Calculated properties

DFT-r2SCAN predicts that RhMo₂B₂ [No. 71] has a shear modulus of 168 GPa, a Young's modulus of 427 GPa, a Poisson ratio of 0.27, a density of 9.46 g/cm³, a hydrostatic bulk modulus of 310 GPa and a universal anisotropy index of 0.46. DFT-r2SCAN predicts that Cu₈Pd [No. 139] has a shear modulus of 58.6 GPa, a Young's modulus of 157 GPa, a Poisson ratio of 0.34, a density of 9.57 g/cm³, a hydrostatic bulk modulus of 167 GPa and a universal anisotropy index of 1.6. DFT-r2SCAN gives Mo₄Cu₅O₁₂ [No. 12] a shear modulus of 35 GPa and a Young's modulus of 95 GPa. DFT-r2SCAN gives calcium carbonate-IIIb a shear modulus of 34.5 GPa, a Young's modulus of 88.6 GPa, a Poisson ratio of 0.28, a density of 2.85 g/cm³, a hydrostatic bulk modulus of 58.3 GPa and a universal anisotropy index of 2.3. In experiments on CaCO3 (calcite), the shear modulus is 32 GPa (298 K, average over crystal directions). In experiments on CaCO3 (calcite, R-3c), the Young's modulus is 84 GPa (polycrystal, quasi-isotropic average), the Poisson's ratio is 0.32 (isotropic polycrystalline average) and the bulk modulus is 76.8 GPa. In experiments on CaCO3 (trigonal (marble), R-3c), the density is 2.71 g/cm³. DFT-r2SCAN predicts that AgCaAsO₄ [No. 62] has a shear modulus of 25 GPa and a Young's modulus of 69 GPa. DFT-r2SCAN predicts that SnNi₂Tb₂ [No. 127] has a shear modulus of 37.0 GPa, a Young's modulus of 98.1 GPa, a Poisson ratio of 0.32, a density of 9.33 g/cm³, a hydrostatic bulk modulus of 92.8 GPa and a universal anisotropy index of 0.43. DFT-r2SCAN predicts that PtMgNd [No. 189] has a shear modulus of 24.2 GPa, a Young's modulus of 66.2 GPa, a Poisson ratio of 0.37, a density of 8.91 g/cm³, a hydrostatic bulk modulus of 82.7 GPa and a universal anisotropy index of 0.26. r2SCAN+rVV10 gives C₁₂H₁₂BBrCdN₈ [No. 85] a shear modulus of 11.0 GPa, a Young's modulus of 28.7 GPa, a Poisson ratio of 0.30, a density of 2.12 g/cm³, a hydrostatic bulk modulus of 20.0 GPa and a universal anisotropy index of 2.4. r2SCAN+rVV10 gives CsTbSiS4 [P212121] a shear modulus of 15.1 GPa, a Young's modulus of 38.5 GPa, a Poisson ratio of 0.27, a density of 4.02 g/cm³, a hydrostatic bulk modulus of 27.9 GPa and a universal anisotropy index of 1.1. In the lab, CsTbSiS4 (orthorhombic) shows a density of 3.966 g/cm³ (X-ray density). DFT-r2SCAN gives orthorhombic iron disulphide a shear modulus of 136 GPa, a Young's modulus of 316 GPa, a Poisson ratio of 0.16, a density of 4.93 g/cm³, a hydrostatic bulk modulus of 155 GPa and a universal anisotropy index of 0.23. When FeS2 (Pnnm) is measured, the density is 4.887 g/cm³ (marcasite, printed as specific gravity) and the bulk modulus is 146.5 GPa (powder, high-pressure X-ray diffraction). When FeS2 (pyrite, Pa-3) is measured, the shear modulus is 132.5 GPa (isotropic polycrystalline average), the Young's modulus is 286.8 GPa (298 K, average value) and the Poisson's ratio is 0.15 (isotropic polycrystalline average). DFT-r2SCAN gives Ag₄Y₅Ca [No. 123] a shear modulus of 25.6 GPa, a Young's modulus of 66.3 GPa, a Poisson ratio of 0.29, a density of 5.70 g/cm³, a hydrostatic bulk modulus of 53.6 GPa and a universal anisotropy index of 0.06. DFT-r2SCAN gives AlZr₈ [No. 139] a shear modulus of 39.6 GPa, a Young's modulus of 104 GPa, a Poisson ratio of 0.32, a density of 6.25 g/cm³, a hydrostatic bulk modulus of 94.2 GPa and a universal anisotropy index of 0.55. DFT-r2SCAN predicts that Ba7Rh2Ag2 [P-1] has a shear modulus of 6.3 GPa, a Young's modulus of 17.0 GPa, a Poisson ratio of 0.34, a density of 5.40 g/cm³, a hydrostatic bulk modulus of 16.6 GPa and a universal anisotropy index of 3.4. r2SCAN+rVV10 predicts that La₃PI₃ [No. 214] has a shear modulus of 21.1 GPa, a Young's modulus of 53.7 GPa, a Poisson ratio of 0.27, a density of 5.69 g/cm³, a hydrostatic bulk modulus of 38.8 GPa and a universal anisotropy index of 1.6. DFT-r2SCAN gives IrHfInO₆ [No. 102] a shear modulus of 87.1 GPa, a Young's modulus of 231 GPa, a Poisson ratio of 0.32, a density of 8.86 g/cm³, a hydrostatic bulk modulus of 216 GPa and a universal anisotropy index of 1.6. DFT-r2SCAN predicts that InZnMg₂ [No. 123] has a shear modulus of 22.7 GPa, a Young's modulus of 59.3 GPa, a Poisson ratio of 0.31, a density of 4.74 g/cm³, a hydrostatic bulk modulus of 51.5 GPa and a universal anisotropy index of 0.12. DFT-r2SCAN predicts that Pd₂BaP₂ [No. 123] has a shear modulus of 33.0 GPa, a Young's modulus of 85.0 GPa, a Poisson ratio of 0.29, a density of 6.53 g/cm³, a hydrostatic bulk modulus of 65.0 GPa and a universal anisotropy index of 0.79. r2SCAN+rVV10 gives AuRbPo [No. 51] a shear modulus of 9.7 GPa, a Young's modulus of 24.9 GPa, a Poisson ratio of 0.28, a density of 7.34 g/cm³, a hydrostatic bulk modulus of 18.0 GPa and a universal anisotropy index of 1.4. DFT-r2SCAN predicts that Bi₂RhZr₆ [No. 189] has a shear modulus of 61.1 GPa, a Young's modulus of 156 GPa, a Poisson ratio of 0.27, a density of 8.73 g/cm³, a hydrostatic bulk modulus of 115 GPa and a universal anisotropy index of 0.11. DFT-r2SCAN gives Sc₄Sb₃Se [No. 25] a shear modulus of 44.9 GPa, a Young's modulus of 112 GPa, a Poisson ratio of 0.24, a density of 5.23 g/cm³, a hydrostatic bulk modulus of 71.9 GPa and a universal anisotropy index of 0.37. DFT-r2SCAN gives AuPd₄W [No. 47] a shear modulus of 76.4 GPa, a Young's modulus of 204 GPa, a Poisson ratio of 0.34, a density of 14.6 g/cm³, a hydrostatic bulk modulus of 207 GPa and a universal anisotropy index of 0.66. DFT-r2SCAN predicts that Tc₄Sr₃O₁₂ [No. 166] has a shear modulus of 97 GPa and a Young's modulus of 250 GPa. r2SCAN+rVV10 predicts that AlInZnSe₄ [No. 82] has a shear modulus of 23.5 GPa, a Young's modulus of 59.7 GPa, a Poisson ratio of 0.27, a density of 4.93 g/cm³, a hydrostatic bulk modulus of 43.4 GPa and a universal anisotropy index of 1.0. DFT-r2SCAN gives SnInCuPtIrHf₃Sb [No. 156] a shear modulus of 73 GPa and a Young's modulus of 187 GPa. DFT-r2SCAN predicts that AgGeSbO5 [C2/c] has a shear modulus of 43.1 GPa, a Young's modulus of 115 GPa, a Poisson ratio of 0.34, a density of 6.24 g/cm³, a hydrostatic bulk modulus of 110 GPa and a universal anisotropy index of 3.7. r2SCAN+rVV10 gives Sn₁₆In₃₁WS₁₆ [No. 3] a shear modulus of 17 GPa and a Young's modulus of 45 GPa. DFT-r2SCAN predicts that shandite-type Tl₂Rh₃S₂ has a shear modulus of 45 GPa and a Young's modulus of 115 GPa. DFT-r2SCAN predicts that SnHgCa [No. 186] has a shear modulus of 30.4 GPa, a Young's modulus of 75.8 GPa, a Poisson ratio of 0.25, a density of 7.55 g/cm³, a hydrostatic bulk modulus of 48.6 GPa and a universal anisotropy index of 0.28. DFT-r2SCAN gives Ir₂RhCo [No. 119] a shear modulus of 167 GPa, a Young's modulus of 422 GPa, a Poisson ratio of 0.26, a density of 16.9 g/cm³, a hydrostatic bulk modulus of 297 GPa and a universal anisotropy index of 0.42. DFT-r2SCAN gives GdFeC2 [Amm2] a shear modulus of 92.3 GPa, a Young's modulus of 229 GPa, a Poisson ratio of 0.24, a density of 7.71 g/cm³, a hydrostatic bulk modulus of 140 GPa and a universal anisotropy index of 0.42. DFT-r2SCAN gives BiPd₂Mg [No. 225] a shear modulus of 22.8 GPa, a Young's modulus of 63.6 GPa, a Poisson ratio of 0.40, a density of 10.1 g/cm³, a hydrostatic bulk modulus of 104 GPa and a universal anisotropy index of 1.3. DFT-r2SCAN gives Bi₂NiZr₆ [No. 189] a shear modulus of 60.5 GPa, a Young's modulus of 154 GPa, a Poisson ratio of 0.27, a density of 8.53 g/cm³, a hydrostatic bulk modulus of 112 GPa and a universal anisotropy index of 0.18.